trigonal BaMgZn2Si2 (P-3m1) by r2SCAN meta-GGA => shear modulus 35.7 GPa, Young's modulus 89.0 GPa, Poisson ratio 0.25, density 4.53 g/cm³, hydrostatic bulk modulus 55.6 GPa, universal anisotropy index 1.6
rhombohedral Cd5ZnS3Se3 (R3) by MACE-MPA-0 (machine-learned potential) (remark: without LO-TO splitting) => highest zone-center phonon 249 cm-1
alpha-aluminum(III) oxide (R-3c) by revPBE+D3 => volume 8.6 Å³/atom [lab value: volume 8.50 Å³/atom (diffraction)]
orthorhombic AgAuSn2Se4 (Fmm2) by r²SCAN+rVV10 => interband ε2 (0.5 eV) 3.1, interband ε2 (0.75 eV) 3.0, interband ε2 (1 eV) 4.5, interband ε2 (1.25 eV) 6.6, interband ε2 (1.5 eV) 5.0, interband ε2 (2 eV) 4.4
tetragonal Ag2CdSiTe4 (100) surface (I-42m), 15.7 Å film by DFT (PBEsol) => surface energy 0.45 J/m2
orthorhombic AuCOCl (Cmcm) by r²SCAN+rVV10 => mean Bader basin volume (Au) 23.4 Å³, mean Bader basin volume (C) 8.7 Å³, mean Bader basin volume (O) 19.2 Å³, mean Bader basin volume (Cl) 29.3 Å³
RbAgHgSe2 (I-4m2) by mBEEF (remark: doubtful) => hole mass (harmonic mean over directions) 1.579 m_e
cubic CuMn2Se2S2 (F-43m) by r2SCAN meta-GGA (remark: metallic, and in good metals electrons carry most of the heat) => bulk over shear modulus 2.70, longitudinal sound speed 4.84 km/s, transverse sound speed 2.41 km/s, mean sound speed 2.71 km/s, Debye temperature 303 K, minimum lattice thermal conductivity 0.76 W/(m K)
F-43m ZnTe(110) on F-43m ScPdSb(110) by r²SCAN+rVV10 => work of separation 1.53 J/m², shortest distance across 2.60 Å, interface dipole -0.0225 eV
Mn5FeGe3 (P63/mcm) by r2SCAN meta-GGA => computed band gap 0.00 eV
monoclinic Pb3STeSe (C2/m) by DFT (PBEsol) => volume 29.0 Å³/atom
orthorhombic SrAu2P4 (Fddd) by HSE06+SOC => undoped conductivity over relaxation time (a, 300 K) 0.0014 ×10¹⁸ per Ω m s, undoped conductivity over relaxation time (a, 600 K) 0.27 ×10¹⁸ per Ω m s, undoped conductivity over relaxation time (a, 900 K) 2.0 ×10¹⁸ per Ω m s, undoped conductivity over relaxation time (b, 300 K) 0.00078 ×10¹⁸ per Ω m s, undoped conductivity over relaxation time (b, 600 K) 0.17 ×10¹⁸ per Ω m s, undoped conductivity over relaxation time (b, 900 K) 1.3 ×10¹⁸ per Ω m s
Sr2NiScPO3 (P4/nmm) by r2SCAN meta-GGA => colour CIELAB (L*) 50, colour CIELAB (a*) -5, colour CIELAB (b*) 8, colour CIELAB (C*) 9
tetragonal Ti2Rh2In (P4/mbm) by r2SCAN meta-GGA => unscreened plasma energy of free electrons 3.69 eV, least unscreened plasma energy over polarisations 3.51 eV, lowest plasmon 12.03 eV, sunlight absorbed by an opaque piece 41 %, daylight through a 10 nm film 16 %, width of hyperbolic range 0.00 eV
monoclinic Cs3Rb2ReO6 (C2/m) by r2SCAN meta-GGA => electrons per atom (filled shells, Cs 5p) 5.9, band centre from the valence band top (filled shells, Cs 5p) -8.02 eV, electrons per atom (filled shells, Rb 4p) 6.0, band centre from the valence band top (filled shells, Rb 4p) -9.93 eV, electrons per atom (filled shells, Re 5d) 3.9, band centre from the valence band top (filled shells, Re 5d) -4.10 eV
tetragonal LiAcOTe (P4/nmm) by HSE06 hybrid DFT => computed band gap 3.11 eV